formula, symmetry, case, method, theoretical band-gap energy [eV], lab value
Ba2Cu3F12, P-1, -, hybrid DFT (HSE06), 0.65, -
LaBeTiN3, P21/m, -, DFT (r2SCAN), 0.62, -
Ba2BiInS5, Cmc21, -, hybrid DFT (HSE06), 2.30, band gap 1.55 eV (UV-vis-NIR optical absorption)
SnCdS2, "Pmmm, No. 47", -, hybrid DFT (HSE06), 0.00, -
Pb2HgSnSe4, "P2/m, No. 10", -, DFT (r2SCAN), 0.00, -
Cu5Sn, "R32, No. 155", constrained to the Cu5Ge lattice, AM05, 0.00, "unstrained Cu5Sn (phase not stated): band gap 0 eV (metallic, no gap)"
Rb2PaU2Se6, "C2/m, No. 12", -, hybrid DFT (HSE06), 0.99, -
SbTeBr, "P3m1, No. 156", constrained to the SbSeBr lattice, HSE06+D3, 1.24, -